Measured properties

According to lab measurements, Na3HS2O8 (P21/c, 56 atoms per cell, 294 K, diffraction) has a conventional cell volume of 721 Å³.

According to lab measurements, Sb2Te3 (tetradymite type, R-3m, hexagonal axes, 15 atoms per cell) has a conventional cell volume of 480 Å³.

In the laboratory, Nb3FeS6 (P6322, 20 atoms per cell, single crystal, single-crystal X-ray diffraction) shows a conventional cell volume of 350 Å³.

In the laboratory, Sr2TiO4 (K2NiF4 type, I4/mmm, 14 atoms per cell) shows a conventional cell volume of 190 Å³.

In the laboratory, Ti2SnC (P63/mmc, Z = 2) shows a conventional cell volume of 118 Å³.

According to lab measurements, Sr(GaH)2 (P-3m1, 5 atoms per cell) has a conventional cell volume of 79 Å³.

In the laboratory, KAlH6O2F6 (Pa-3, 64 atoms per cell, diffraction) shows a conventional cell volume of 646 Å³.

In the laboratory, LuPdSn (Fe2P type, P-62m, 9 atoms per cell) shows a conventional cell volume of 185 Å³.

In the laboratory, VN (face centred cubic, Fm-3m, 8 atoms per cell) shows a conventional cell volume of 71 Å³.

According to lab measurements, Cs3UC5S5N5O2 (Pnma, 84 atoms per cell, diffraction) has a conventional cell volume of 2090 Å³.

According to lab measurements, CsNa2BO3 (Pmmn, 14 atoms per cell, single crystal, single-crystal four-circle diffraction) has a conventional cell volume of 203 Å³.

According to lab measurements, LaFeO3 (orthorhombic perovskite, Pnma, 20 atoms per cell, ceramic, 300 K, Pnma setting, powder XRD) has a conventional cell volume of 243 Å³.

According to lab measurements, PrCd2 (P6/mmm, 3 atoms per cell, single crystal, single-crystal X-ray diffraction) has a conventional cell volume of 76 Å³.

In the laboratory, Cr2Ca3(SiO4)3 (uvarovite (garnet, S1_4), Ia-3d, 160 atoms per cell) shows a conventional cell volume of 1710 Å³.

According to lab measurements, GdInAg2 (Fm-3m, Z = 4) has a conventional cell volume of 338 Å³.

In the laboratory, U3Si (tetragonal, I4/mcm, Z = 4, X-ray diffraction) shows a conventional cell volume of 316 Å³.